Calculated properties

Experimentally, CdS (P63mc) has a surface electron affinity of 4.8 eV (single crystal, photoemission). HSE06 gives the (10-14) surface of CdS (R3m) (ending in Cd over S, from the bulk band edges) a surface electron affinity (EA) of 4.73 eV.
MS-B86bl gives Rb2CdGeSe4 (I-4) an energy at which optical absorption first reaches 10 per micrometre of 2.619 eV, a reflectance R at λ = 589 nm of 20.58 %, a refractive index at a wavelength of 589 nm of 2.659, an extinction coefficient at 589 nm of 0.058, a refractive index at a wavelength of 193 nm of 1.813 and an extinction coefficient at 193 nm of 1.583.
r²SCAN+rVV10 gives LiMgPSe4 (I-4) a density-of-states mass of conduction electrons of 0.82 m0, a conduction-band effective DOS at room temperature of 1.8e+19 per cm³, an energy separation to the next conduction band of 1.64 eV, a hole effective mass of 1.2 m0, a valence-band density-of-states effective mass of 1.9 m0 and an effective density of states for holes at room temperature of 6.5e+19 per cm³.
r²SCAN with HSE06 band edges gives a copper interstitial (Cu_{i}) in rhombohedral scandium carbodiimide (R-3c) a zero-phonon line (ZPL) for electron capture at q = +2 of 3.59 eV, a reorganisation energy λ for electron capture by a centre of charge +2 of 0.80 eV, a mean energy of the phonons coupled to electron capture by a center of charge +2 of 71 meV, a classical ΔE_b for nonradiative electron capture at charge +2 of 2.44 eV, a free-to-bound emission peak (radiative electron capture, initial q = +2) of 2.79 eV and a photoluminescence linewidth at room temperature for recombination of a conduction-band electron with the defect in charge state +2 of 0.60 eV.
r2SCAN predicts that amorphous (TiO2)0.571(Ta2O5)0.25(Y2O3)0.179 (remark: a learned potential made the glass) has a total dielectric constant (electronic + ionic) of 21.779.
r2SCAN predicts that monoclinic AsHf2Rh (P2_1/m) has an absorption cross section per particle volume (C_abs/V) for a small sphere immersed in water, 400 to 700 nm of 13 μm²/μm³ and an absorption cross section per particle volume (C_abs/V) for a small sphere immersed in water, 700 to 1350 nm of 6.4 μm²/μm³.
r²SCAN+rVV10 gives C8H3Cl2CuNO4 (P21/c) a compression modulus of 25 GPa.
r²SCAN+rVV10 predicts that orthorhombic ClLaSe (Pnma) (calculated at 600 K) has a cubic force at classical thermal amplitudes (% of harmonic) of 23, a 4ph percentage of the scattering rate of heat-carrying modes of 12 and a coherence contribution to lattice thermal conductivity in percent of 15.
r2SCAN gives monoclinic BaIn2Ni2 (C2/m) a C44 of 42.9 GPa, a C55 of 28.9 GPa, a C66 of 24.3 GPa, a C15 of -7.9 GPa, a C25 of -2.1 GPa and a C35 of -10.1 GPa.
r²SCAN+rVV10 gives orthorhombic Ca5In2Sb6 (Pbam) a 5s orbital population per In atom (occupied states) of 1.1, an indium 5s band centre (filled states only, valence band top at zero) of -6.45 eV, a 5p orbital population per In atom (occupied states) of 2.1, a 5s orbital population per Sb atom (occupied states) of 1.7, an antimony 5s band centre (filled states only, valence band top at zero) of -9.11 eV and a 5p orbital population per Sb atom (occupied states) of 4.3.
r2SCAN predicts that triclinic O40Ru12Sr7 (P-1) has a calculated energy gap of 0.43 eV.
r²SCAN with HSE06 band edges predicts that a calcium monovacancy (V_{Ca}) in cubic calcium indate (Fd-3m) has an unpaired electron count at charge -1 of 1 and an unpaired electron count at charge -2 of 0.00.
r2SCAN predicts that monoclinic AgCaCu (P2_1/c) has a real part ε_1 of the complex permittivity for 633 nm light of -11 and an optical dielectric constant (imaginary part, 633 nm) of 11.
HSE06 + spin-orbit coupling predicts that electrons in the conduction band of tetragonal potassium uranate (I4/mmm) has a thermoelectric power (TEP) at room temperature with doping of 1e+18 per cubic centimetre of -622 μV/K, a thermoelectric power (TEP) at room temperature with doping of 1e+19 per cubic centimetre of -424 μV/K, a thermoelectric power (TEP) at room temperature with doping of 1e+20 per cubic centimetre of -225 μV/K and a thermoelectric power (TEP) at room temperature with doping of 1e+21 per cubic centimetre of -55 μV/K.
r²SCAN+U shifted to the HSE06 gap predicts that K3FeF6 (Fm-3m) has a direct-transition absorption onset at α = 10 × 10⁴ cm⁻¹ of 6.79 eV, an α_dir(589 nm) of 0.00 per μm and an ideal solar conversion efficiency of a 0.5 micron thick PV cell without phonon-assisted absorption of 0.0 %.
r2SCAN gives monoclinic CTe3Zr3 (P2_1/m) a volume per atom of 23.4 Å³ per atom.